{"compound": "NaNCO", "space_group": "R3m", "system": "+2.4% axial strain in the [0001] direction", "method": "r2SCAN", "static relative permittivity": 4}
{"compound": "CuNi3O4", "space_group": "Pm-3m", "method": "r2SCAN", "net spin moment [μB/atom]": 0.0}
{"compound": "CaF2-type Ga₂Pt", "method": "r2SCAN", "ΔHf [eV/atom]": -0.6}
{"compound": "Mg₃Ti₂O₇ (magnesium titanium oxide)", "space_group": "P-1", "method": "r2SCAN", "ρ_calc [g cm⁻³]": 3.48, "energy relative to competing phases [meV atom⁻¹]": 65, "cohesive energy Ec [eV/atom]": 6.00}
{"compound": "Cs₂Hg₃Se₄ (cesium mercury selenide)", "space_group": "C222", "method": "r²SCAN+rVV10", "electron effective mass for density of states calculations [m_0]": 0.17, "electron effective mass in the lightest direction [m_0]": 0.14, "effective electron mass mn* in the direction of largest mass [m_0]": 0.20, "splitting between the lowest and next conduction bands at the conduction band minimum [eV]": 1.14, "density of states effective mass of holes mdh [m_0]": 0.80, "effective hole mass mh* along the direction of smallest mass [m_0]": 0.22}
{"compound": "Sb₂SeTe₂", "space_group": "R3m", "system": "2D sheet, 2 ML", "method": "MACE-MPA-0+D3(BJ) (machine-learned potential)", "energy of cleavage [J m⁻²]": 0.5}
{"compound": "KMgAs (potassium magnesium arsenide)", "space_group": "P4/nmm", "method": "PBE", "ρ_calc [g cm⁻³]": 2.79, "cohesive energy Ec [eV/atom]": 2.47}
{"compound": "Ce₂ThBr₁₀ (cerium thorium bromide)", "space_group": "I4/mmm", "method": "r²SCAN+U", "atomic volume [Å^3/atom]": 34}
{"compound": "KNi2GeP", "space_group": "Pnma", "method": "r²SCAN+rVV10", "theoretical bandgap [eV]": 0.0}
{"compound": "CdCN₂", "space_group": "R-3m", "system": "10 GPa", "method": "mBJ", "theoretical bandgap [eV]": 3.8}
{"compound": "tetragonal PbTiO3", "space_group": "P4mm", "method": "SCAN", "theoretical min. direct gap [eV]": 3.097}
{"compound": "Al₂GaAsSb₂", "space_group": "Imm2", "method": "LDA", "theoretical min. direct gap [eV]": 0.634}
{"compound": "K-Pt-Au compound KPtAu", "space_group": "Cmcm", "method": "r2SCAN", "atomic volume [Å^3/atom]": 21}
{"compound": "Ti₂TaNbC₄ (titanium tantalum niobium carbide)", "space_group": "P4/mmm", "method": "r2SCAN", "ΔHf [eV/atom]": -0.9}
{"compound": "YB₂ (yttrium boride)", "space_group": "I4/mmm", "system": "keeping the YC₂ lattice", "method": "PBEsol", "in-plane ρλ product [10⁻¹⁶ Ω m²]": 13.97, "ρλ along the c-axis [10⁻¹⁶ Ω m²]": 5.381}
{"compound": "LiAgFeF₆ (lithium silver iron fluoride)", "space_group": "P4₂nm", "method": "r²SCANh", "atomic volume [Å^3/atom]": 12}
{"compound": "zincblende CdTe", "method": "r2SCAN", "atomic volume [Å^3/atom]": 35, "observed": "volume = 34.01 Å³/atom (diffraction)"}
{"compound": "O3-ScNaO₂", "space_group": "R-3m", "method": "derived from r²SCAN and from harmonic phonons (PBEsol)", "volumetric heat capacity at 298 K (PBEsol, harmonic approximation) [MJ/(m³·K)]": 2.87}
{"compound": "2H-MoSe₂", "space_group": "P6₃/mmc", "method": "r²SCAN+D4", "interlayer slip barrier per unit area [meV Å⁻²]": 2.30, "interlayer sliding barrier (at the harder gap if there are two) [meV Å⁻²]": 2.30}
{"compound": "SnF₄ (tin fluoride)", "space_group": "I4/mmm", "method": "r²SCAN+rVV10", "K0 [GPa]": 63}
{"compound": "PtGe₂ (platinum germanide)", "space_group": "Fm-3m", "method": "r2SCAN", "ρ_calc [g cm⁻³]": 10.38, "energy relative to competing phases [meV atom⁻¹]": 67, "cohesive energy Ec [eV/atom]": 4.75, "total density of states (TDOS) at EF [per eV per atom]": 0.37}
{"compound": "Na₃Ni₂RuO₆ (sodium nickel ruthenium oxide)", "space_group": "C2/m", "method": "r²SCAN+U", "remark": "the magnetic order is undecided", "net spin moment [μB/atom]": 0.0}
{"compound": "LiAlC (lithium aluminum carbide)", "space_group": "F-43m", "method": "r²SCAN+rVV10", "ρ_calc [g cm⁻³]": 2.61, "cohesive energy Ec [eV/atom]": 4.57}
{"compound": "HfAlCN", "space_group": "R3m", "method": "PBEsol", "remark": "without LO-TO splitting", "ω_max(Γ) [cm⁻¹]": 700}